First-principles data

Crystal & Space group & Case & experiment & Functional & Result \\
\hline
Ta2MoSe4Te2 & P3m1 & -2.4% uniaxial strain along [11-20] & - & DFT-HSE06 & density of states within about 0.2 eV of the Fermi level 0.536 states/eV per atom \\
tin niobate & C2/c & biaxially strained by -4.5% in the (001) plane, cell otherwise fixed & unstrained SnNb2O6 (C2/c): optical gap = 2.33 eV (roughly, with about 2.45 eV in most powders from a flux, at an unstated temperature, by diffuse reflectance) & DFT-HSE06 & calculated band gap 2.15 eV \\
ordered Cs$_{1.5}$K$_{0.5}$WS$_4$ & P$\bar{3}$m1 & - & - & r2SCAN+rVV10 shifted to the HSE06 gap & refractive index at long wavelengths 2.13; electronic permittivity 4.52; refractive index at 589 nm 2.29; birefringence at long wavelengths 0.043; birefringence at 589 nm 0.043; Abbe number 7.7 \\
orthorhombic bismuth(III) selenide & - & $\mathrm{Se_{Bi}}$ center, 4c site (0.01, 0.25, 0.17) & - & r2SCAN+rVV10 with HSE06 band edges & zero phonon line (hole capture at charge 0) 0.91 eV; relaxation energy (hole capture at charge 0) 0.56 eV; mean phonon energy (hole capture at charge 0) 9 meV; lower bound on the Huang Rhys factor (hole capture at charge 0) 62.5; classical barrier to nonradiative capture (hole capture at charge 0) 0.05 eV \\